Task: estimate the r2SCAN result for the (017) surface of Pr3Cu4Si4 (Immm).
Answer: workfunction 3.73 eV

Task: estimate the r2SCAN result for Hf₂MnCo(1 0 0) (P4/mmm, no. 123) (terminated by half a layer of Hf, with MnCo beneath).
Answer: workfunction 3.23 eV

Task: estimate the r²SCAN + spin-orbit coupling result for SrSnO₃ (C222₁, no. 20).
Answer: r2SCAN+SOC band gap 2.82 eV
Experimentally, SrSnO3 (Pnma) has a band gap of 4.0 eV (approximate value).

Q: What does r²SCAN+rVV10 give for Sr₃P (R3̄m, no. 166)?
A: The bulk modulus is 17 GPa.

Task: estimate the r²SCAN+rVV10 result for ordered CdTe₀.₇₅Se₀.₂₅ (Pmm2, no. 25).
Answer: 44 component of the elastic stiffness tensor in Voigt notation 19.7 GPa, 55 component of the elastic stiffness tensor in Voigt notation 19.7 GPa and 66 component of the elastic stiffness tensor in Voigt notation 8.1 GPa

Task: estimate the HSE06 + spin-orbit coupling result for conduction-band electrons in PtGeO₄ (C2/m, no. 12).
Answer: peak relaxation-time-normalized power factor at 300 K with S at least 100 μV K⁻¹ in absolute value 5.0 ×10¹⁰ W/(m K² s) and peak relaxation-time-normalized power factor at 600 K with S at least 100 μV K⁻¹ in absolute value 20 ×10¹⁰ W/(m K² s)

Task: estimate the r2SCAN result for AgMgAsO4 (I-4).
Answer: electron occupation of the 4d subshell per silver atom 9.9, barycentre of the filled part of the Ag 4d band referenced to the valence band edge Ev -1.18 eV, electron occupation of the 4s subshell per arsenic atom 0.5, barycentre of the filled part of the As 4s band referenced to the valence band edge Ev -8.98 eV, electron occupation of the 4p subshell per arsenic atom 1.2 and barycentre of the filled part of the As 4p band referenced to the valence band edge Ev -5.48 eV

Task: estimate the HSEsol result for ZnAs2 (P21/c).
Answer: heat of formation -0.22 eV per atom
Experiment gives it a formation enthalpy of -73.61 kJ/mol, or -0.2543 eV/atom (emf of a molten-salt cell).